Calculations on a free-standing 2D crystal of ordered GeS0.5Se0.5 [Pmc2_1] (layer number N = 1) with rev-vdW-DF2 yield a cleavage energy of 0.50 J/m². Calculations on Rb2SeI2Br4 [I4/m] with r2SCAN meta-GGA yield an electronic permittivity of 4.92. With r²SCAN+rVV10, we obtain for CdMnTe2 [Pmc2_1] an energy of formation of -0.53 eV per atom. Calculations on a solid solution of 15% Si in Ge grown at 575 °C and containing 10^19.8 Ga dopant atoms per cm³ with HSE (25% exact exchange in Si, 33% in Ge) defect energies with mass action (remark: in holes, at the solubility limit) yield a log10 of the doping limit per cm³ of 20.28. Calculations on ordered Co2Hf0.5Zr0.5Si2 [Cmmm] with DFT (PBEsol) yield a mean distance from Zr to its 16 nearest neighbours of 2.941 Å. Calculations on LuIr3Si2 [P6/mmm] with r2SCAN meta-GGA yield a net moment of 0.00 μB per atom. Calculations on HgGaBSe4 [Pc] with r²SCAN+rVV10 yield a density of 6.36 g/cm³, an energy above competing phases of 14 meV/atom and a cohesive energy of 3.37 eV/atom. With r²SCAN+U, we obtain for Ba3Fe2O7 [Pm] an energy of formation of -2.32 eV per atom. With DFT (PBE), we obtain for Ta4WB4 [Immm] an energy of formation of -0.72 eV per atom. With DFT (PBEsol), we obtain for CsCl-type PdCu ((001) in-plane biaxial strain of +2.4%, no out-of-plane cell relaxation) a resistivity at 300 K of 5.1 μΩ cm. Experimentally, unstrained PdCu (Pm-3m) has a resistivity of 5.48 μΩ cm (polycrystal, 295 K, resistometry). With r²SCAN+rVV10 with independent particles and G0W0's gap, at 1064 nm, we obtain for KReP2 [P6_3/mmc] a birefringence at 1064 nm, if that lies below the direct gap of 1.240 and a refractive index at 1064 nm, if that lies below the direct gap of 3.83. With HSE06 hybrid DFT, we obtain for Tl2PbSiS4 [Cm] a calculated band gap of 1.79 eV. With DFT (PBEsol), we obtain for Er3Ni2Al2Si2 [Amm2] an energy of formation of -0.77 eV per atom. With r2SCAN meta-GGA, we obtain for MgCd2ZnS4 [I-4] a volume of 23.1 Å³ per atom. Calculations on theta-TaN [P-6m2] (uniaxially strained by +1.5% along [0001]) with DFT (PBE) yield a calculated band gap of 0.00 eV. In the lab, unstrained TaN (ε, hexagonal B35) shows a band gap of 0 eV (a metal, no gap). Calculations on PdTl2 [I4/mcm] with r²SCAN+rVV10 yield a calculated band gap of 0.00 eV. Experiment gives it a band gap of 0 eV (C16, a metal, no gap). With r²SCAN+rVV10 with independent particles and HSE06's gap, where absorption reaches 1 per μm, we obtain for GeTe [Cmc21] (remark: by direct transitions alone, 0.17 eV above the indirect gap) a photon energy at which absorption reaches 1 per μm of 0.86 eV. Calculations on CsNbF6 [P3m1] with PBE0 yield a calculated band gap of 8.63 eV. With r2SCAN meta-GGA, we obtain for GeSbI2 [P3m1] a density of 4.99 g/cm³, an energy above competing phases of 37 meV/atom and a cohesive energy of 2.45 eV/atom. Calculations on LiCdVO4 [Cmcm] with r²SCAN+U yield an energy of formation of -2.18 eV per atom. With r2SCAN meta-GGA, we obtain for Zr2Ta3Al [R-3c] a density of 10.60 g/cm³, an energy above competing phases of 109 meV/atom, a cohesive energy of 6.57 eV/atom and a states at Fermi level of 0.98 per eV per atom. With PET-OMAD-S (machine-learned potential), we obtain for K2HCl [P4/mmm] a shear modulus (Hill average) of 9.99 GPa, a Young's modulus (Hill average) of 24.80 GPa, a highest zone-centre vibration of the computed cell of 494.4 cm⁻¹, an energy of mixing from KCl and KH in the Fm-3m structure of 27.83 meV/atom, a Poisson's ratio (Hill average) of 0.241 and a longitudinal speed of sound in a polycrystal of 4.145 km/s. Calculations on Ba2Be4Al2O9 [P3] with r2SCAN meta-GGA yield a shear modulus of 89 GPa and a Young's modulus of 222 GPa. Calculations on Mn2CrOsO6 [R3] with r²SCAN+U yield a net moment of 1.00 μB per atom. Calculations on Li3AlN2 [I-42d] with r2SCAN meta-GGA yield a bulk modulus of 112 GPa. With MACE-MPA-0 (machine-learned potential), we obtain for AuCu3-type LaPd3 a lowest optical phonon at the zone centre (negative if imaginary) of 78.44 cm⁻¹. Calculations on a free-standing 2D crystal of MoSeTe [Pmn2_1] (2-layer) with PBE+D3(BJ) yield a cleavage energy of 0.62 J/m². Calculations on IrPS [Pmn2_1] with r2SCAN meta-GGA yield a density of 9.03 g/cm³, an energy above competing phases of 46 meV/atom and a cohesive energy of 5.33 eV/atom. Experimentally, IrPS (pyrite type) has a density of 9.4 g/cm³ (298 K, X-ray density). With optB86b-vdW, we obtain for Pb2HgO2Cl2 [C2/m] a density of 7.80 g/cm³ and an energy above competing phases of -56 meV/atom. With r²SCAN+rVV10, we obtain for Rh2AsSe3 [P2_1] a density of 8.01 g/cm³, an energy above competing phases of 31 meV/atom, a cohesive energy of 4.37 eV/atom and a states at Fermi level of 0.52 per eV per atom. With r²SCAN+U+rVV10, we obtain for WF3 [Im-3] a volume of 15.0 Å³ per atom. With DFT (PBEsol), we obtain for AlBP2 [P-4m2] (external pressure of 5 GPa) a change in volume of -3.936 %.